Computed values

1. Na2CaSnSTe3 in #8: PBEsol volume 36.2 Å³/atom
2. YAlO3 (yttrium monoaluminate) in #62, at 6 GPa: BEEF-vdW volume 10.2 Å³/atom; vs experimental value: YAlO3 (P63/mmc) at ambient pressure: volume 12.34 Å³/atom (diffraction)
3. CaCuO2 in #11: r²SCAN volume 12.4 Å³/atom
4. Zr4CuAl in P4/mcc: r²SCAN volume 20.0 Å³/atom
5. Bi7Ti4NbO21 in C2: r²SCAN+rVV10 volume 12.8 Å³/atom
6. hcp Ru in P63/mmc, -1% uniaxial strain along [1-100]: HSE06 volume 13.1 Å³/atom; vs experimental value: unstrained Ru (P63/mmc): volume 13.55 Å³/atom (diffraction)
7. Nb3Ru4Ag in #139: TM volume 15.5 Å³/atom
8. CuAlI2Br2 in C2: r²SCAN+rVV10 volume 32.1 Å³/atom